DFT results

Crystal  Space group  System  Method  Remark  Result  measured
Ba₃Ho₂P₄S₁₆  Pbcn  -  HSEsol  4f levels left out  calculated band gap Eg 3.3 eV  -
NbMoS₃Se  Cm  free-standing 2D crystal, 1 layer  TM  -  surface electron affinity 5.7 eV  -
ZnV2O6  P-1  at 600 K  DFT (r2SCAN)  -  lattice thermal conductivity (kL) 2.1 W/m-K; κL (isotopically pure) 2.1 W/m-K; κ_lat (grain size 100 nm) 1.9 W/m-K; phononic thermal diffusivity 0.62 mm²/s; CV/V 3.37 MJ/(m³ K); heat-capacity-weighted phonon–phonon linewidth in per cent of frequency 6.1  -
InVO4  Cmcm  Tm on In's site, in the growth that favours it most  r2SCAN with HSE06 band edges  -  energy of defect formation with the Fermi level at the gap centre 0.62 eV  -
Mo₃Cr₂N₅  P6̄m2  neutral Vac_N (next to 6 Cr), 40-atom cell  DFT (PBEsol)  -  near-Fermi-level density of states (DOS, window half-width ≈ 0.4 eV) 0.578 states/eV per atom  -
Ba2YCu3O7  Pmmm  -  DFT (PBE)  -  aggregate shear modulus 53.9 GPa; isotropic Young's modulus 139 GPa; isotropic Poisson's ratio 0.289; elastic constant C11 210 GPa; elastic constant C12 116 GPa; elastic constant C13 60.3 GPa  shear modulus = 38.9 GPa (207 K, bulk YBCO with microcracks), Young's modulus = 157.9 GPa (powder, 0 K, ultrasonic pulse-echo), Poisson's ratio = 0.26 (nominal oxygen content)
Th₂CoGe₂  C2/m  -  DFT (r2SCAN)  -  shear modulus G 45 GPa; modulus of elasticity in tension 116 GPa  -
La2AgAlS5  Cmc21  -  DFT (r2SCAN)  -  largest thickness-shear coupling k² 3.1 %; largest thin-film piezoelectric coefficient e31,f 0.54 C/m2; maximum harvesting FOM (e31,f)²/(ε_0ε_r) 1.7 GPa  -
GaAl₂As₃  Cc  at 600 K  DFT (r2SCAN)  -  wavenumber below which vibrational modes carry 50% of the heat current 50 cm-1; wavenumber below which vibrational modes carry 90% of the heat current 119 cm-1  -
Rb₂GeS₃  C2/m  F_S, site 4i at 0.39 0 0.59, in the growth that favours it most  r2SCAN+rVV10 with HSE06 band edges  -  defect formation energy of the +1 charge state for EF at the valence band edge -0.95 eV; defect formation energy of the 0 charge state for EF at the valence band edge 1.47 eV; defect formation energy of the -1 charge state for EF at the valence band edge 3.46 eV  -
ZrGeTe4  Cmc21  -  HSE06 with spin–orbit coupling  -  number density of carriers of each sign without doping at 300 K 5.5e+13 cm⁻³; number density of carriers of each sign without doping at 600 K 8.5e+16 cm⁻³; number density of carriers of each sign without doping at 900 K 1.5e+18 cm⁻³  -
alpha-As₂Se₃  -  F_Se, site 4e at 0.13 0.62 0.6  hybrid DFT (HSE06)  -  FWHM at 300 K of the luminescence from hole capture by a centre of charge 0 0.41 eV  -
KTaWO₆  Ima2  -  DFT (r2SCAN)  -  mean Bader basin volume V_Bader of K 21.9 Å³; mean Bader basin volume V_Bader of Ta 8.9 Å³; mean Bader basin volume V_Bader of W 9.0 Å³; mean Bader basin volume V_Bader of O 15.3 Å³  -
MoPd₄Cu  Pmmm  -  DFT (r2SCAN)  -  ħω_p 5.04 eV; √⟨v_F²⟩ 4.98 ×10⁵ m/s; ρλ 10.3 ×10⁻¹⁶ Ω m²; minimum plasma energy ħω_p 4.04 eV; max. plasma freq. 6.35 eV; resistivity scaling figure of merit ρλ for the best axis 6.88 ×10⁻¹⁶ Ω m²  -
BiTiO₃Cl  C2/m  -  r2SCAN+rVV10  -  average Bader charge of Bi 1.98 e; average Bader charge of Ti 2.35 e; average Bader charge of O -1.21 e; average Bader charge of Cl -0.69 e  -
CoNiSi2  Pmn21  +3.6% shear strain between [010] and [001]  DFT (PBEsol)  -  calculated band gap Eg 0.0 eV  -
CsAu5Ga9  P63/mmc  -  DFT (r2SCAN)  -  total DOS at the Fermi energy calculated with SOC 0.32 per eV per atom  -
Zn₂FeRh₃O₈  R3̄m  -  r2SCAN+U  -  number of electrons in occupied 3d states per Zn atom 9.9; centroid of the occupied Zn 3d PDOS (E_VBM = 0) -5.96 eV; number of electrons in occupied 3d states per Fe atom 5.7; centroid of the occupied Fe 3d PDOS (E_VBM = 0) -6.87 eV; number of electrons in occupied 4d states per Rh atom 7.3; centroid of the occupied Rh 4d PDOS (E_VBM = 0) -2.37 eV  -
Fe₂ZnGa  P4/mmm  -  DFT (r2SCAN)  -  number of electrons in occupied 4p states per Ga atom 3.0; DOS-weighted average of E − EF over occupied Ga 4p states -3.85 eV  -
amorphous Si₀.₈₂Mg₀.₁₈Ox  -  -  r2SCAN+rVV10  a learned potential made the glass  mass density 2.373 g/cm3; modulus of elasticity in tension 73.447 GPa; average cation CN 4.099; bond length averaged over all bonds 1.704 angstrom; energy of formation from the elements -2.957 eV per atom  -
MgAl₂Cl₈  C2/c  -  r2SCAN+rVV10 and r2SCAN  -  frequency of the strongest IR mode 473 cm-1; integrated molar absorption coefficient of the strongest IR band 493 km/mol; total infrared intensity 2377 km/mol; frequency of the highest polar LO mode 577 cm-1  -
Sc₂SbTe  P6₃/mmc  -  r2SCAN+rVV10  -  calculated band gap Eg 0.0 eV  -
Na₂SnAs₂Se₆  P3̄  -  r2SCAN+rVV10  -  energy above the convex hull 4 meV per atom; E_coh per atom 3.13 eV per atom; ρ 4.68 g/cm3; formation enthalpy with spin-orbit coupling -0.582 eV per atom  -
MgRu₂P  Cmcm  -  LAK  doubtful: it includes the strain energy of another functional's geometry  ΔEf -0.5 eV per atom  -